DFT results

Crystal	Symmetry	System	lab value	Functional	Remark	Calculated E_g [eV]
AgIn5Te8	C2, no. 5	-	AgIn5Te8 (alloy, I-42m): band gap = 0.99 eV (UV-vis absorption)	hybrid DFT (HSE06)	-	0.90
ZrTe2	R-3m, no. 166	+2.4% strain along [11-20], no Poisson relaxation	-	HSEsol+SOC	-	0.00
Zr2AgAuZn2	P-6m2	at 7.5 GPa	-	SOGGA	-	0.00
Cs2TcI6	Fm-3m, no. 225	-	-	r²SCAN+rVV10	-	1.10
CsSrH3	Pm-3m, no. 221	uniaxial [001] strain of +1%	-	GW (G0W0@PBE)	-	4.88
CsHgNiCl6	C2, no. 5	-	-	hybrid DFT (HSE06)	-	0.77
PrNiSb	F-43m, no. 216	-	-	hybrid DFT (HSE06)	4f levels left out	0.54
Ca3Ni4Sn4	Immm, no. 71	-	-	DFT (r2SCAN)	-	0.00
Ti2NbIr	Ama2, no. 40	-	-	hybrid DFT (HSE06)	-	0.00
Sr3MoO6	P2_1/c, no. 14	-	-	GW (G0W0@r²SCAN)	-	4.19
chalcopyrite BeGeAs2	-	-	-	HSE06+D3	-	1.21
cubic Cs2NaAlF6	-	+2% (001) biaxial strain	-	hybrid DFT (HSE06)	-	8.91
RuCo6Ni	P4/mmm, no. 123	-	-	HSE12s	doubtful: the cell isn't fully relaxed	0.00
HfVAl	Imma	-	-	DFT (r2SCAN)	-	0.00
LiAgSn2Si3As6	I222	-	-	hybrid DFT (HSE06)	-	0.81
Zr3TaN	Pm-3m, no. 221	in the unit cell of Ti3TaN	-	HISS+SOC	-	0.00
Sn0.881Zr0.119O2	P4_2/mnm, no. 136	substitutionally disordered alloy	-	hybrid DFT (HSE06)	-	3.23
ZrNi4Au4	I4/mmm, no. 139	in the unit cell of ZrPd4Au4	-	DFT (r2SCAN)	-	0.00
NaCu2AsSe4	I-42m	-	-	hybrid DFT (HSE06)	-	1.22
Ba2TiMnSe6	P-3m1	+2.25% biaxial strain in the (0001) plane, other dimensions held	-	r²SCAN+SOC	not the ground state	0.00
ordered Mg0.5Cd0.5B2	Pmmm, no. 47	-	-	hybrid DFT (HSE06)	-	0.00
Ag2CdSiTe3Se	P1, no. 1	-	-	hybrid DFT (HSE06)	-	1.49
Sc2Se3	R-3m	-	Sc2Se3 (Fddd): band gap = 2.13 eV	G0W0 with spin-orbit coupling	-	2.36
AgMgGaF6	P-31c, no. 163	-	-	GW (G0W0@r²SCAN)	-	6.62
27R-SiC	-	uniaxial [1-100] strain of -1.5%	unstrained SiC (6-layer polytype, P63mc): band gap = 3.02 eV (an indirect gap, less the exciton's binding energy, at 4.2 K, by photoluminescence)	r²SCAN0	-	3.75
Sr2CuAlO5	Ima2	-	-	DFT (r2SCAN)	-	0.00
Sr2Pb2HoCu3O8	P21/c	-	-	hybrid DFT (HSE06)	4f levels left out	2.42
CsRbK2Au2Sb2	Pm, no. 6	-0.5% (001) biaxial strain	-	PBE0	-	2.19
ZnTi6N4	Cmcm	-	-	hybrid DFT (HSE06)	-	0.00
LiSrBi	P6_3/mmc, no. 194	-	-	hybrid DFT (HSE06)	-	1.18
langasite-type Ba3Ga3TaSi2O14	-	-	-	hybrid DFT (HSE06)	-	5.63
C6H6Se4	P2_1, no. 4	-	-	RS-DDH	-	2.25